BaZrO₃(110) [Pm-3m]/CdS(110) [F-43m] interface
functional: r2SCAN+rVV10
ideal work of separation (W_sep): 1.16 J m-2
shortest film–substrate distance: 2.39 angstrom
interface dipole Δ: -0.83 eV

SrW₂O₆ (C2/m), under biaxial strain of -1% in the (001) plane
functional: DFT (PBEsol)
lowest zone-center optical phonon frequency (negative if imaginary): 109.5 cm-1

CeHf₃O₈ (P1)
functional: r2SCAN meta-GGA
remark: signs depend on the cell's orientation
Pockels coefficient r61: -2.24 pm/V
Pockels coefficient r13: 2.05 pm/V
Pockels coefficient r31: 1.30 pm/V
Pockels coefficient r51: 1.24 pm/V
Pockels coefficient r62: 1.02 pm/V
Pockels coefficient r21: -0.93 pm/V

CaAc2H8 (Immm)
functional: r2SCAN meta-GGA
computed minimum direct band gap with spin-orbit coupling: 2.96 eV

FeRh₃Ga₂ (P-3m1)
functional: r2SCAN meta-GGA
μ0M: 0.63 T
P(EF): -65 %

Rb₂HgF₆ (Fm-3m), uniaxial [001] strain of +0.8%
functional: PET-OMat-S (machine-learned potential)
strain energy: 0.058 meV/atom
applied uniaxial stress (σ > 0 for tension): 0.116 GPa

MgGaO(BO₃) (Pnma), (001) facet, terminated by half a layer of O, with Ga beneath, from the bulk band edges
functional: r2SCAN meta-GGA
conduction band minimum below the vacuum level: 3.83 eV

SbP₄O₁₂ (P-1)
functional: r2SCAN meta-GGA
elastic constant C24: -9.4 GPa
elastic constant C25: -3.2 GPa
elastic constant C26: 2.0 GPa
elastic constant C34: -18.0 GPa
elastic constant C35: -3.6 GPa
elastic constant C36: 12.7 GPa

Zr₃PtNi₂Zn₃ (P31m), neutral antisite zinc on the nickel sublattice, 27-atom simulation cell
functional: HSE06 hybrid DFT
D(E) averaged from about 0.4 eV below to about 0.4 eV above EF: 0.521 states/eV per atom

KNaCuP2O7 (P21/c)
functional: r2SCAN+U
E above hull: 0.0 meV/atom
density ρ: 3.02 g/cm^3

Mn5FeO12 (C2/m)
functional: r2SCAN+U+rVV10
occupation n_3d per Mn atom: 4.8
centroid of the occupied Mn 3d PDOS (E_VBM = 0): -4.01 eV
occupation n_3d per Fe atom: 5.8
centroid of the occupied Fe 3d PDOS (E_VBM = 0): -3.90 eV
occupation n_2p per O atom: 4.8
centroid of the occupied O 2p PDOS (E_VBM = 0): -3.06 eV

Ta₅Ru₆Pd (Immm)
functional: r2SCAN meta-GGA
volume per atom: 15.5 Å3/atom

Ga5I4Br (I4)
functional: HSE06 hybrid DFT
computed min. direct gap: 1.81 eV
computed band gap in the presence of spin-orbit coupling: 1.76 eV
computed minimum direct band gap with spin-orbit coupling: 1.76 eV

YCuSeS (P3m1)
functional: r2SCAN meta-GGA
square of the largest thickness-shear coupling factor k: 1.2 %
maximum effective transverse piezoelectric coefficient e31,f: 0.27 C/m²
maximum energy harvesting figure of merit: 0.53 GPa

ZnTiN2 (Pna21), (100) surface, ending in ZnTiN2 over ZnTiN2, from the bulk band edges
functional: r2SCAN meta-GGA
conduction band minimum below the vacuum level: 2.10 eV

Zn₃AsCl₃ (Pm)
functional: DD-r2SCANH
computed maximum bandgap in the neighbourhood of the Fermi energy: 2.981 eV
computed gap between the highest occupied and lowest unoccupied levels: 2.981 eV

C₄H₁₁BBrF₄N (P2₁/m)
functional: r2SCAN+rVV10
volume per atom: 9.0 Å3/atom
lab value: volume 9.54 Å³/atom (115 K, diffraction)

MoTe₂ (P-6m2), (0001) facet, Te-terminated, with Mo beneath, from the bulk band edges
functional: HSE06 hybrid DFT
surface ionization potential: 5.18 eV
lab value: MoTe2 (P63/mmc): surface ionisation energy 4.9 eV ((0001) face, photoemission)

EuOs₂P₂ (I4/mmm)
functional: r2SCAN meta-GGA
on-site magnetic moment m_Eu: 6.79 Bohr magnetons
on-site magnetic moment m_Os: -0.04 Bohr magnetons

ordered RbCd₀.₅Zn₀.₅F₃ (Fm-3m)
functional: r2SCAN meta-GGA
volume per atom: 15.4 Å3/atom

VS3 (P21/m)
functional: r2SCAN+rVV10
largest local moment: 1.07 Bohr magnetons
μ0M: 0.00 T
energy gain of the FM state over the most stable alternative spin configuration: -36 meV per magnetic atom

α-Cr₂O₃
functional: PBE+D3
volume per atom: 9.6 Å3/atom
lab value: volume 9.65 Å³/atom (diffraction)

glassy SiYOx (Si:Y = 65:35)
functional: a learned potential
density ρ: 3.287 g/cm^3
atomic density (N): 71.150 atoms/nm³
average cation CN: 4.872

brownmillerite Sr₂Fe₂O₅ (Ima2)
functional: r2SCAN+U
F_vib(50 K): 56 meV/atom
F_vib(100 K): 54 meV/atom
F_vib(200 K): 43 meV/atom
F_vib(298 K): 24 meV/atom
F_vib(600 K): -74 meV/atom
F_vib(1000 K): -260 meV/atom

GdLuO₃ (Pnma)
functional: r2SCAN shifted to the HSE06 gap
na(589 nm): 2.02
refractive index n along [010] at λ = 589 nm: 1.98
refractive index nc at 589 nm: 2.03

BaGaN (Cmcm)
functional: r2SCAN meta-GGA
volume per atom: 22.7 Å3/atom

Eu₂RuH₆ (Fm-3m), (110) facet, 10.4 Å thick film
functional: DFT (PBEsol)
surface formation energy: 0.82 J m-2

Ca₃Ti₂O₇(110) [Cmc2₁] contacted by YSi₂(10-11) [P6/mmm]
functional: r2SCAN+rVV10 with HSE06 band edges
remark: this method failed a lab check: a barrier's change between two metals on one substrate
ΦBn: 0.256 eV
ΦBp: 3.78 eV

SbKr₃F₁₁ (P-1), Mössbauer hyperfine parameters of 121Sb
functional: r2SCAN+rVV10
δ(Sb) relative to InSb: 9.94 mm/s
e²qQ for Sb: 0.63 mm/s
electric field gradient Vzz at Sb: -1.45 ×10²¹ V/m²
Sb quadrupolar asymmetry parameter ηQ: 0.46

PtAg₅ (Cm)
functional: r2SCAN meta-GGA
elastic constant C11: 177 GPa
elastic constant C12: 93.7 GPa
elastic constant C13: 97.4 GPa
elastic constant C22: 174 GPa
elastic constant C23: 107 GPa
elastic constant C33: 164 GPa

YScP (I4/mmm)
functional: r2SCAN meta-GGA
Y 4d partial density of states at the Fermi level per eV per Y atom: 1.35
Sc 3d partial density of states at the Fermi level per eV per Sc atom: 1.27
P 3p partial density of states at the Fermi level per eV per P atom: 0.077

Cs₂LiAg₃F₁₂ (R-3)
functional: r2SCAN meta-GGA
heat of formation: -1.93 eV atom⁻¹